Simulation summary

According to r²SCAN, ScZr2In in P4/mmm has a ⟨q_Bader⟩(Sc) of 1.19 e, a ⟨q_Bader⟩(Zr) of 0.25 e and a ⟨q_Bader⟩(In) of -1.70 e. At the r²SCAN level, Sr2FeN2 in P-1 shows a VB effective density of states at room temperature of 2.4e+20 cm^-3, a spacing between the uppermost valence band and the next one of like spin of 0.01 eV and a splitting between the highest spin-up and highest spin-down valence states of 0.04 eV. According to r²SCAN, Mg5Ga3 in I4/mcm has an interband contribution to ε2 at 0.5 eV of 143, an interband contribution to ε2 at 0.75 eV of 97, an interband contribution to ε2 at 1 eV of 67, an interband contribution to ε2 at 1.25 eV of 51, an interband contribution to ε2 at 1.5 eV of 36 and an interband contribution to ε2 at 2 eV of 18. According to r²SCAN+rVV10, AtS4Ta in P-1 has an electric field gradient Vzz at Ta of 10.0 ×10²¹ V/m², a Ta quadrupolar coupling magnitude of 768 MHz, a highest Ta NQR frequency of 164 MHz and an electric field gradient Vzz at At of 153 ×10²¹ V/m². According to HSE06, a S vacancy in Cd4OS3 in Pmn21 (2a site at (0, 0.15, 0.61)) (remark: further charges may be stable) has a (0/2+) charge transition level above the VBM of 1.61 eV and a (0/2+) charge transition level below the CBM of 0.16 eV. According to r²SCAN, cerium platinum silicide (CePt2Si2) in P4/nmm has a largest sphere-integrated spin magnetic moment of 0.86 μ_B. According to r²SCAN+U, strontium neptunium vanadium oxide (SrNpVO6) in P312 has a ⟨q_Bader⟩(Sr) of 1.71 e, a ⟨q_Bader⟩(Np) of 2.79 e, a ⟨q_Bader⟩(V) of 2.21 e and a ⟨q_Bader⟩(O) of -1.12 e. At the r²SCAN+U level, cesium thallium nickel fluoride (Cs2TlNi2F7) in I4/mmm shows a spacing between the uppermost valence band and the next one of like spin of 0.00 eV. At the SCAN level, calcium molybdenum oxide (CaMoO4) in I41/a (under 16 GPa) shows a conduction-band effective mass of 3.43 m₀. According to r²SCAN, the Sr-Ag-In compound Sr3Ag2In in P4/mmm has a hyperbolic bandwidth of 0.00 eV and a ⟨ε2^inter⟩ (800–2500 nm) of 22. According to r²SCAN+rVV10 shifted to the HSE06 gap, BeGeBr4 in Cmcm has a real part of the refractive index for E ∥ a at 589 nm of 2.32, an index of refraction for b-polarized light (589 nm) of 2.09 and a refractive index along the c axis at 589 nm of 2.08. At the r²SCAN+rVV10 level, GdIS in Pmmn shows a stiffness coefficient c11 of 60.8 GPa, a stiffness coefficient c12 of 18.4 GPa, a stiffness coefficient c13 of 9.1 GPa, a stiffness coefficient c22 of 85.6 GPa, a stiffness coefficient c23 of 13.7 GPa and a stiffness coefficient c33 of 15.2 GPa. At the r²SCAN level, glassy Al0.67Si0.21Ca0.12O1.048N0.331 (remark: a learned potential made the glass) shows a static relative permittivity of 9.031. At the r²SCAN+rVV10 level, Sr6Bi2AsI3 in C2/m shows a shortest Sr–As bond length of 3.10 angstrom, a shortest Sr–Bi bond length of 3.27 angstrom and a shortest Sr–I bond length of 3.52 angstrom. According to r²SCAN with spin–orbit coupling, holes in gamma-Ca2O4Si in Pnma has a maximum power factor divided by relaxation time at room temperature of 10 ×10¹⁰ W/(m K² s), a maximum power factor divided by relaxation time at 600 K of 15 ×10¹⁰ W/(m K² s) and a maximum power factor divided by relaxation time at 900 K of 17 ×10¹⁰ W/(m K² s). According to r²SCAN+rVV10, CClF3 in Cmc21 has an average Bader volume of C of 2.7 Å³, an average Bader volume of Cl of 28.8 Å³ and an average Bader volume of F of 14.8 Å³. At the r²SCAN level, Ho8Cu9Pb7 in Fmm2 (no spin) shows a crystal density of 10.73 g/cm3 and a DOS at EF of 0.35 per eV per atom. According to r²SCAN with spin–orbit coupling, strontium cobalt boride (SrCo4B4) in P42/n has an orbital moment per Co atom (M ∥ c) of 0.014 μ_B. According to r²SCAN, magnesium tungsten oxide (Mg2WO5) in Cmcm has a reciprocal of the direction-averaged inverse hole effective mass of 1.769 m₀ and a median optical transition energy E_med of 6.752 eV. According to HSE06 with spin–orbit coupling, conduction electrons in barium lanthanum gold sulfide (BaLaAuS3) in Cmcm has a maximum power factor divided by relaxation time at room temperature of 5.5 ×10¹⁰ W/(m K² s), a maximum power factor divided by relaxation time at 600 K of 17 ×10¹⁰ W/(m K² s) and a maximum power factor divided by relaxation time at 900 K of 30 ×10¹⁰ W/(m K² s). At the r²SCAN+U level, TlCoCrF6 in Cm shows an energy above the convex hull of 6 meV/atom, a crystal density of 5.13 g/cm3 and a formation enthalpy with spin-orbit coupling of -2.577 eV/atom. According to r²SCAN+rVV10 shifted to the HSE06 gap, As2CeF2O6 in P-3m1 has a refractive index in the long-wavelength limit of 1.80, a clamped-ion dielectric permittivity ε(∞) of 3.23, an index of refraction at 589 nm of 1.85, a birefringence Δn at long wavelengths of 0.145, a refractive-index anisotropy at 589 nm of 0.165 and an Abbe's number of 20. When Br6Cs2Te (Fm-3m) is measured, the volume is 35.85 Å³/atom (diffraction). According to PBEsol, Br6Cs2Te in I4/mmm has an atomic volume of 35.7 A^3/atom. According to r²SCAN with HSE06 band edges, C on the O site in alpha-Bi2Mo3O12 (on the 4e position, fractional coordinates 0.38, 0.21, 0.43) has a (3+/4+) charge transition level above the VBM of 2.45 eV, a (3+/4+) charge transition level below the CBM of 1.23 eV, a (2-/0) charge transition level above the VBM of 2.55 eV and a (2-/0) charge transition level below the CBM of 1.14 eV. According to r²SCAN, Cu2S3SeSnZn in Cm has a net magnetic moment μ of 0.00 μB/atom. At the TM level, the Hf-Au compound HfAu5 in C2/m (remark: doubtful: it includes the strain energy of another functional's geometry) shows a ΔEf of -0.26 eV/atom. According to r²SCAN, La6NiGe2S14 in P3 has a calculated direct gap Eg^dir of 1.91 eV. At the r²SCAN+rVV10 level, strontium ruthenium phosphide (SrRuP) in P4/nmm shows a real part of the dielectric constant at a wavelength of 633 nm of 2.2 and a dielectric loss factor ε″ at 633 nm wavelength of 12. At the r²SCAN level, the Sc-Mn-Ni compound Sc2MnNi9 in P4/mmm shows a 400–700 nm absorption cross section per volume of a sphere in water in the small-particle limit of 11 μm²/μm³ and a 700–1350 nm absorption cross section per volume of a sphere in water in the small-particle limit of 4.2 μm²/μm³. According to r²SCAN with HSE06 band edges, the NbV/a-SiO2 interface (remark: a learned potential made the glass; doubtful) has an EF − Ev at the interface of 5.326 eV. According to r²SCAN, ZrPtZn2 in Cmcm has an orbital-resolved DOS at EF for Zr 4d (eV⁻¹ per Zr atom) of 1.35, an orbital-resolved DOS at EF for Pt 5d (eV⁻¹ per Pt atom) of 0.23 and an orbital-resolved DOS at EF for Zn 3d (eV⁻¹ per Zn atom) of 0.016. According to HSE06, the Mg-Pt compound MgPt5 in Cmmm (+1.5% uniaxial deformation along [100]) has a lowest zone-center optical phonon frequency (negative if imaginary) of 88.73 cm-1.